Calculated properties

* Sr2GeO4 (Pna21), interstitial H, in the growth that favours it most: r²SCAN with HSE06 band edges E_f(q = +1, EF = E_VBM) -2.10 eV, E_f(q = -1, EF = E_VBM) 5.58 eV
* GaAlAsP (Pmm2): r²SCAN+rVV10 formation energy -0.56 eV/atom
* ZnO, vacancy-Na pair (v_Zn–Na_Zn): r2SCAN (remark: the host may rearrange around Na_Zn–v_Zn(0); a level of Na_Zn may be missing) Eb for Na_Zn^-1 + v_Zn^+1 -> (Na_Zn-v_Zn)^0 (positive means attraction) 0.30 eV
* CaAt2 (P-3m1): r²SCAN+rVV10 computed logarithmic volume derivative of the minimum direct bandgap 0.00 eV, bulk modulus of elasticity 14.2 GPa
* Ca3SnSi2O9 (P2_1/c): HSE06 total magnetic moment per atom 0.00 μB/atom
* ZnCN2 (C2): HLE17 computed largest gap near EF 4.779 eV, computed HOMO-LUMO gap 4.779 eV [experiment: ZnCN2 (I-42d): band gap = 4.32 eV (indirect gap)]
* Sr2MnReN4 (Pmmn): HSE06 computed direct gap Eg^dir 0.80 eV
* SrHf3N4 (R-3m), neutral missing N atom: r2SCAN ΔM_tot per vacancy 0.00 μ_B
* LaGaAl2 (Amm2): r2SCAN n(Ga 4p) per atom summed over filled states 2.1, mean energy of the filled gallium 4p states measured from the Fermi level -2.92 eV, n(Al 3p) per atom summed over filled states 2.0, mean energy of the filled aluminum 3p states measured from the Fermi level -3.04 eV
* amorphous Hf0.31Nb0.25W0.23Zr0.21O2.35: r²SCAN+rVV10 (remark: a learned potential made the glass; the cells have voids) mass per unit volume 6.21 g cm⁻³
* LuTaN2 (P6_3/mmc): HSE06 formation energy -1.61 eV/atom
* PbZnBr2I2 (C2/m): rVV10 formation energy -0.98 eV/atom
* La14YAl (P4/mmm), neutral Al-on-La antisite (site 1 of 5), 32-atom cell: HSE12s DOS within ~0.4 eV of EF 1.202 states/eV per atom
* Zr3NbAg2 (P4/mmm): PBEsol wavenumber of the lowest-lying optical phonon at the Brillouin zone centre (negative if imaginary) 72.96 1/cm, ρph(300 K) in the ab plane 42.71 μΩ cm, e-ph resistivity at 300 K (I ∥ c) 70.23 μΩ cm, λep 0.757, electron mean free path (EMFP) at 300 K 2.480 nm
* amorphous Si0.53Na0.26Zr0.12Ti0.09O1.61: r²SCAN+rVV10 (remark: a learned potential made the glass) Cahill minimum lattice thermal conductivity at 300 K 0.94 W m⁻¹ K⁻¹, Cahill-Pohl lower limit to the thermal conductivity at high T 1.1 W m⁻¹ K⁻¹, P-wave velocity VP 5.04 km s⁻¹, shear wave velocity 2.98 km s⁻¹
* Sr2PtSbO6(100) (C2/m), terminated by Sr over O, from the bulk band edges: r2SCAN (remark: The ionisation energy lies outside the usual range, so it may be wrong) surface ionization potential 1.50 eV